Calculated properties

formula  space group  case  functional  result  observed
Pnma Ir2Si(010) on Fm-3m CoSi2(110)  -  -  r²SCAN+rVV10  work of separation (WoS) 4.46 J/m²; shortest film–substrate distance 2.32 Å; contact potential difference Φ(Ir2Si) − Φ(CoSi2) 0.23 eV  -
SrO2  Pnma  +0.8% biaxial strain in the (001) plane  PET-OMat-S (machine-learned potential)  volume 17.8 Å^3/atom  unstrained SrO2 (I4/mmm): volume = 13.76 Å³/atom (diffraction)
SrAg8In3  R3m  -  r²SCAN  strontium electric field gradient (Vzz) -1.43 ×10²¹ V/m²; ηQ(Sr) 0.00; Sr quadrupolar coupling constant CQ (absolute value) 10.6 MHz; position of the highest-frequency peak in the strontium NQR spectrum 1.76 MHz  -
ordered CdS0.5Se0.5  P3m1  -  PBEsol+SOC  harmonic average of the effective mass of holes over crystal directions 0.195 m_0  -
Ni2Cu3Zn4  C2/m  -  r²SCAN  formation energy from the elements -0.14 eV per atom  -
La2AgAl7  P4mm  -  r²SCAN  450 nm reflectance 60 %; 550 nm reflectance 60 %; 633 nm reflectance 62 %; 650 nm reflectance 62 %  -
ScInS2  R-3m  Pb substituting for In, 1 in 7  HLE16  net spin magnetization integrated over the cell 1.001 Bohr magnetons; maximum atom-resolved spin moment 0.259 Bohr magnetons  -
MgNi2O3  P-3m1  at 300 K  r²SCAN+U  phonon thermal conductivity along the a axis 24 W/mK; lattice contribution to the b-axis thermal conductivity 24 W/mK; c-axis phonon thermal conductivity kph 20 W/mK  -